First-principles data

Formula & Symmetry & System & Method & Remark & Result & observed \\
\hline
Mg2ZnAs2 & P3m1 & (10-10) surface, ending in half a plane of Mg over MgAs, from the bulk band edges & HSE06 hybrid DFT & - & surface electron affinity 2.50 eV & - \\
tetragonal thallium monosulfide & I4/mcm, #140 & - & HSE06 hybrid DFT & - & electronic permittivity 8.07; refractive index 2.84; birefringence 0.314; reflectance below the gap 0.230; electronic polarisability 8.65 Å³ per formula unit & - \\
junction between Ga$_{0.5625}$Al$_{0.4375}$N and Ga$_{0.4375}$Al$_{0.5625}$N grown on GaN(0001) & - & - & HSE06 + SOC & this method failed a lab check: barrier for holes & hole barrier from the first layer into the second 0.0484 eV & - \\
rubidium silver bismuth chloride (Rb$_2$AgBiCl$_6$) & Fm-3m, #225 & - & mBJ & - & calculated smallest direct gap 3.516 eV & - \\
Ni$_5$Pd$_4$Pt & P4/mmm, #123 & - & r2SCAN meta-GGA & - & volume 12.9 Å³/atom & - \\
Ba2HfSnO6 & Fm-3m & holes & HSE06 + SOC & - & highest power factor over relaxation time (300 K) 34 ×10¹⁰ W/(m K² s); highest power factor over relaxation time (600 K) 60 ×10¹⁰ W/(m K² s); highest power factor over relaxation time (900 K) 75 ×10¹⁰ W/(m K² s) & - \\
monoclinic zinc diarsenide & - & temperature: 300 K & r2SCAN meta-GGA & - & cubic forces at classical thermal displacements percent of harmonic 17; four phonon percent of heat carrying phonons scattering 7; tunnelling percent of conductivity 2 & - \\
ordered Mg$_{0.4}$Cd$_{0.6}$Se & I-4m2, #119 & (001) slab, outermost layer half a layer of Cd, subsurface Se and Cd, from the bulk band edges & r2SCAN+rVV10 & - & surface electron affinity 4.07 eV & - \\
Rb$_2$CuNiCl$_6$ & P-3m1, #164 & -1% equibiaxial strain in (0001) & MGGAC & - & net magnetic moment 0.30 μB/atom & - \\
rhombohedral Bi$_3$Se$_4$(0001)/rhombohedral Al$_2$O$_3$(0001) interface & - & - & r2SCAN+rVV10 & - & shortest distance across 2.59 Å; interface dipole -1.21 eV & - \\
(NH$_4$)$_2$Cu$_2$P$_6$O$_{18}$·8H$_2$O & P-1, #2 & - & r2SCAN+U+rVV10 & - & magnetisation 0.043 T & - \\
Al5NP4 & I-4 & - & DFT (PBEsol) & - & calculated band gap 1.36 eV & - \\
HfCoZn & Cmcm, #63 & - & r2SCAN meta-GGA & - & colour CIELAB (L*) 79; colour CIELAB (a*) -2; colour CIELAB (b*) 2; colour CIELAB (C*) 3 & - \\
NbMn2 & P63/mmc & - & r2SCAN meta-GGA & - & mean Bader charge (Nb) 0.62 e; mean Bader charge (Mn) -0.31 e & - \\
cubic NaCl(100) on TiO$_2$(112) [I4$_1$/amd] & - & - & r2SCAN+rVV10 with HSE06 band edges & - & valence offset (film less substrate) 0.297 eV; conduction offset (film less substrate) 3.39 eV & - \\
La$_5$Ag$_2$Sn & I4/mcm, #140 & Lu$_{\mathrm{La}}$ center (12-fold site), 1 out of 20 & PET-MAD-S 1.6 (machine-learned potential) & - & substitution energy 0.26 eV & - \\
NbRuPdPt & Pmmm, #47 & - & r2SCAN meta-GGA & - & resistivity times mean free path along worst axis 15.4 ×10⁻¹⁶ Ω m² & - \\
AgHg$_2$InSe$_4$ & I-42m, #121 & - & r2SCAN+rVV10 & - & states at the Fermi level 0.003 per eV per atom & - \\
ScTaC$_2$ & R-3m, #166 & - & r2SCAN meta-GGA & - & spin polarisation of the current, negative for the minority spin 0.00 %; lowest plasma frequency of any direction 3.60 eV; highest plasma frequency of any direction 3.83 eV; resistivity times mean free path 25.8 10⁻¹⁶ Ω m²; resistivity times mean free path, along the best axis 25.0 10⁻¹⁶ Ω m²; resistivity times mean free path, along the worst axis 27.8 10⁻¹⁶ Ω m² & - \\
ScCN$_2$F & Cmcm, #63 & - & DFT (PBEsol) & - & shear modulus (Hill average) 44.81 GPa; Young's modulus (Hill average) 112.0 GPa; Poisson's ratio (Hill average) 0.250; longitudinal speed of sound in a polycrystal 6.346 km/s; transverse speed of sound in a polycrystal 3.665 km/s & - \\
glassy tin-germanium-arsenic-tellurium (15 at.% Sn, 35 at.% Ge, 15 at.% As and 35 at.% Te) & - & - & r2SCAN+rVV10 & a learned potential made the glass; this method failed its lab check; its conductivities tend to be low & Allen-Feldman thermal conductivity (100 K) 0.166 W/(m K); Allen-Feldman thermal conductivity (150 K) 0.174 W/(m K); Allen-Feldman thermal conductivity (200 K) 0.177 W/(m K); Allen-Feldman thermal conductivity (250 K) 0.179 W/(m K); Allen-Feldman thermal conductivity (400 K) 0.181 W/(m K); Allen-Feldman thermal conductivity (500 K) 0.181 W/(m K) & - \\
ScAu$_2$Sn & Cmcm, #63 & - & r2SCAN meta-GGA & - & interband ε2 (0.5 eV) 43; interband ε2 (0.75 eV) 31; interband ε2 (1 eV) 36; interband ε2 (1.25 eV) 34; interband ε2 (1.5 eV) 37; interband ε2 (2 eV) 27 & - \\
potassium hexafluorotitanate (K$_2$TiF$_6$) & P-3m1, #164 & - & r2SCAN meta-GGA & - & field gradient Vzz (K) -0.153 ×10²¹ V/m²; field gradient's asymmetry (K) 0.00; quadrupole coupling size (K) 0.222 MHz; highest NQR line (K) 0.111 MHz; field gradient Vzz (Ti) 1.30 ×10²¹ V/m²; field gradient's asymmetry (Ti) 0.00 & - \\
NiGe(OH)$_6$ & P2$_1$, #4 & - & r2SCAN+U & the magnetic order is undecided & net magnetic moment 0.14 μB/atom & - \\
Na$_4$La$_3$CeS$_8$ & R-3m, #166 & - & r2SCAN+rVV10 shifted to the HSE06 gap & - & onset of direct absorption at 1 per μm 3.95 eV; calculated onset above band gap 1.01 eV; onset of direct absorption at 10 per μm 5.36 eV; direct absorption at 589 nm 0.00 per μm; efficiency of an ideal solar cell 0.5 μm thick by direct absorption 2.1 % & - \\
Mo$_2$IrRh & Pmm2, #25 & - & DFT (PBEsol) & - & lowest optical phonon at the zone centre (negative if imaginary) 94.12 cm⁻¹; electron-phonon coupling constant λ 0.470; electrons' mean free path at 300 K 7.108 nm & - \\
α-TiNBr & Pmmn & holes & r2SCAN + SOC & The undoped crystal's own electrons and holes change the coefficient by 10 μV/K or more up to 10¹⁸ per cm³ at 900 K, and the second set's often at heavier doping and lower temperature too. Those values hang on the gap, and on giving electrons and holes the same relaxation time. r2SCAN usually makes a gap too narrow. HSE06 gives these bands a gap of 1.61 eV & Seebeck coefficient at 900 K (doping 1e+18 per cm³) 461 μV/K; Seebeck coefficient at 900 K (doping 1e+19 per cm³) 387 μV/K; Seebeck coefficient at 900 K (doping 1e+20 per cm³) 198 μV/K; Seebeck coefficient at 900 K (doping 1e+21 per cm³) 75 μV/K & - \\
ZnGa$_2$GeN$_4$ & I-42m, #121 & - & HSE06 hybrid DFT & - & calculated least direct gap 3.00 eV; calculated band gap with spin-orbit coupling 3.00 eV; density 6.10 g/cm³; energy above competing phases 9 meV/atom & ZnGa2GeN4 (alloy, P63mc): band gap 3.02 eV \\
K$_3$PdF$_6$ & P2$_1$/c, #14 & - & r2SCAN meta-GGA & - & elastic constant (C11) 50.2 GPa; elastic constant (C12) 38.0 GPa; elastic constant (C13) 25.2 GPa; elastic constant (C22) 66.7 GPa; elastic constant (C23) 23.4 GPa; elastic constant (C33) 58.7 GPa & - \\
CaNiIn$_2$O$_5$ & Pbam, #55 & - & r2SCAN+U & the magnetic order is undecided & net magnetic moment 0.00 μB/atom & - \\
Ca6Sn2O & Fm-3m & interstitial Ga & the study of a defect (r2SCAN, against HSE06's band edges) & - & defect's formation energy in mid-gap, under the growth that favours it 3.26 eV; interstitial's formation energy in mid-gap, from its element 1.97 eV & - \\
ordered In$_2$Te$_{3.5}$Se$_{1.5}$ & Pm, #6 & gap: HSE06, wavelength: 1310, thickness: 500 & r2SCAN+rVV10 & - & calculated Kane energy of the transition across the least direct gap 0.85 eV & - \\